With PBEsol, we obtain for Ni4PdPt in No. 12 a density of 12.37 g/cm³ and a states at Fermi level of 1.57 per eV per atom. Calculations on Pd in No. 225 (-1.2% uniaxial strain parallel to [001]) with PET-OMat-S (machine-learned potential) yield an energy relative to the unstrained cell of 0.297 meV/atom and a uniaxial stress, positive in tension of -0.505 GPa. With PBEsol, we obtain for hexagonal close-packed Lu a resistivity from phonons at 300 K (in the basal plane) of 53.42 μΩ cm, a resistivity from phonons at 300 K (along c) of 24.64 μΩ cm, an electron-phonon coupling constant λ of 0.574 and an electrons' mean free path at 300 K of 2.688 nm. In the lab, it shows a resistivity of 76.6 μΩ cm (in the basal plane, 295 K, handbook value), a resistivity of 34 μΩ cm (single crystal, along c, 298 K) and an electron–phonon coupling constant of 0.31. Calculations on β-Si3N4 (+1% (0001) biaxial strain) with CHGNet 0.3.0 (machine-learned potential) yield an energy relative to the unstrained cell of 2.746 meV/atom and a mean in-plane stress, positive in tension of 4.212 GPa. Calculations on TaWNb in No. 156 with r2SCAN (remark: doubtful: it includes the strain energy of another functional's geometry) yield a formation energy of 0.34 eV/atom. Calculations on NaMn3V4O12 in No. 204 with r2SCAN yield a density of 4.93 g/cm³, an energy above competing phases of 12 meV/atom, a cohesive energy of 5.61 eV/atom and a states at Fermi level of 0.29 per eV per atom. With PET-OMAD-S (machine-learned potential), we obtain for ScAg2Al in No. 225 a shear modulus (Hill average) of 29.19 GPa, a Young's modulus (Hill average) of 79.59 GPa, an elastic constant C11 of 112.9 GPa, an elastic constant C12 of 89.22 GPa, an elastic constant C44 of 52.49 GPa and a Poisson's ratio (Hill average) of 0.363. Calculations on a sheet of Sn3S4Se2 (uniaxially strained in-plane by +1.5%, normal to a shortest lattice vector, remaining dimensions unchanged) with PBE+D3(BJ) yield a calculated smallest direct gap of 1.042 eV. Calculations on Tl4GeS4 in No. 9 with r2SCAN yield a density of 6.55 g/cm³, an energy above competing phases of -26 meV/atom and a cohesive energy of 3.18 eV/atom. In the lab, Tl4GeS4 (monoclinic) shows a density of 6.74 g/cm³ (directly measured density). Calculations on Cu3Au-type Pt3In ((001) in-plane biaxial strain of -1.5%, no out-of-plane cell relaxation) with PBEsol yield a density of states within about 0.2 eV of the Fermi level of 0.709 states/eV per atom, a mean Fermi velocity of 4.077 10⁵ m/s, a Drude plasma energy (mean over directions) of 5.072 eV, a Drude plasma energy (in the basal plane) of 5.140 eV, a Drude plasma energy (along c) of 4.934 eV and a resistivity times mean free path, ρλ (mean over directions) of 9.259 10⁻¹⁶ Ω m². Calculations on Na6O2BrI in No. 123 with LDA yield a hole mass (harmonic mean over directions) of 1.227 m_e. With PBE+D3(BJ), we obtain for a sheet of γ-InSe in R3m (3 layers) a cleavage energy of 0.31 J/m2. With LDA, we obtain for Ru3Pt in No. 187 a lowest optical phonon at the zone centre (negative if imaginary) of 83.08 cm⁻¹. With PBEsol, we obtain for rock-salt KF (-1% (001) biaxial strain) a calculated smallest direct gap of 6.198 eV. When unstrained KF (Fm-3m) is measured, the band gap is 10.8 eV. With r2SCAN, we obtain for YbAlF5 in No. 15 a density of 5.17 g/cm³, an energy above competing phases of 21 meV/atom and a cohesive energy of 5.35 eV/atom. Calculations on fluorite-type PtSn2 with PBEsol yield an elastic constant C44 of 23.80 GPa, a Poisson's ratio (Hill average) of 0.384, a longitudinal speed of sound in a polycrystal of 3.667 km/s, a transverse speed of sound in a polycrystal of 1.593 km/s and an elastic Debye temperature of 190.1 K. Calculations on Al3PAs2 in I-4m2 with PET-OMAD-S (machine-learned potential) yield a shear modulus (Hill average) of 37.46 GPa, a Young's modulus (Hill average) of 95.79 GPa, an elastic constant C11 of 130.8 GPa, an elastic constant C12 of 30.85 GPa, an elastic constant C13 of 55.27 GPa and an elastic constant C33 of 104.8 GPa. With PBEsol, we obtain for ZrGa2Al in No. 225 a lowest optical phonon at the zone centre (negative if imaginary) of 114.5 cm⁻¹. Calculations on NaSn in R-3 with r2SCAN yield a density of 3.99 g/cm³, an energy above competing phases of 18 meV/atom and a cohesive energy of 2.41 eV/atom. With r2SCAN, we obtain for W3FeB4 in No. 25 a largest atomic moment of 2.42 μB, a magnetisation of 0.00 T, a size of the spin polarisation at Fermi level of 0.0 % and a lead of parallel spins over the best other order of -16 meV per magnetic atom. With r2SCAN+rVV10, we obtain for Mn3SeS2 in No. 139 a density of 4.75 g/cm³, an energy above competing phases of 32 meV/atom and a cohesive energy of 4.22 eV/atom. With r2SCAN+rVV10, we obtain for LaTeCl in No. 62 a density of 5.92 g/cm³, an energy above competing phases of -28 meV/atom and a cohesive energy of 5.05 eV/atom. Calculations on anti-La2O3-type Mg3N2 with DD-r2SCANH yield a calculated band gap of 3.50 eV. As measured, Mg3N2 (Ia-3) has a band gap of 2.8 eV. With r2SCAN+rVV10, we obtain for PbSn2S3 in No. 139 a density of 6.02 g/cm³, an energy above competing phases of 66 meV/atom, a cohesive energy of 3.72 eV/atom and a states at Fermi level of 0.01 per eV per atom. Calculations on Tl4(OCN)Cl3 in No. 8 with HSE06 yield a calculated band gap of 3.50 eV. Calculations on ScOI in No. 12 with r2SCAN+D4 yield a volume of 22.6 Å³/atom. With r2SCAN+D3, we obtain for lonsdaleite (C) in No. 194 a density of 3.55 g/cm³ and an energy above competing phases of 124 meV/atom. Measurements on C (graphite, P63/mmc) find a density of 2.2 g/cm³ (293 K, average). Calculations on NiGa in Pm-3m (on the lattice of RuGa) with PBEsol yield a density of states within about 0.2 eV of the Fermi level of 0.525 states/eV per atom, a mean Fermi velocity of 6.286 10⁵ m/s, a shear modulus (Hill average) of 28.07 GPa, a Young's modulus (Hill average) of 76.24 GPa, an elastic constant C11 of 107.9 GPa and an elastic constant C12 of 80.49 GPa. With LDA, we obtain for K2Hf2CBi2 in No. 139 a volume of 25.7 Å³/atom. Calculations on PdBrCl in P21 with HSE06 yield a calculated band gap of 1.81 eV. Calculations on RbCuSiP2 in No. 10 with the learned potential PET-MAD, at its own relaxed structure and not DFT's yield a volume, as a learned potential alone relaxes it of 29.23 Å³ per atom, a formation energy, as a learned potential alone relaxes it of -0.239 eV per atom and an energy above rivals, as a learned potential alone relaxes it of 165 meV per atom. With r2SCAN, we obtain for WTaGe2Si2 in No. 123 an elastic constant C33 of 433.8 GPa, an elastic constant C44 of 191.1 GPa, a Drude plasma energy (mean over directions) of 3.939 eV, a Drude plasma energy (in the basal plane) of 4.484 eV, a resistivity times mean free path, ρλ (mean over directions) of 22.90 10⁻¹⁶ Ω m² and a resistivity times mean free path, ρλ (in the basal plane) of 17.86 10⁻¹⁶ Ω m².